Calculated properties

pyrite-type OsTe2 / r2SCAN / magnetic moment: 0.00 μB per atom
InF3 (indium fluoride) (R-3c, #167) / r²SCAN+U+rVV10 / V/N: 14.0 Å³ per atom [measured: volume 15.19 Å³/atom (diffraction)]
Bi2OS2 (P4/nmm, #129) / r2SCAN / optical dielectric constant calculated with r2SCAN: 13.50
ε-FeO2H / r2SCAN / mass per unit volume: 4.48 g/cc / decomposition energy (negative if stable): 11 meV/atom / cohesion energy: 4.61 eV/atom [measured: FeO2H (goethite, Pnma): density 4.4 g/cm³ (specific gravity)]
cubic LiI, at 2 GPa / GW (G0W0@PBE) / theoretical minimum direct band gap: 6.261 eV [measured: LiI (Fm-3m) at ambient pressure: band gap 5.9 eV]
TcOsAl2 (P4/nmm) / PBEsol / V/N: 13.7 Å³ per atom
CsLi2W3O9 (cesium lithium tungsten oxide) (P6/mmm, #191) / r2SCAN / V/N: 12.8 Å³ per atom
AcBiI (actinium bismuth iodide) (Cmcm, #63) / r²SCAN+rVV10 / spectral width of the hyperbolic region: 1.13 eV / C* (CIE L*C*h): 6 / lightness in CIE L*a*b* colour space: 62 / a*: 6 / b* component in CIE L*a*b* color space: 1 / lowest plasma energy E_p over electric-field directions: 0.28 eV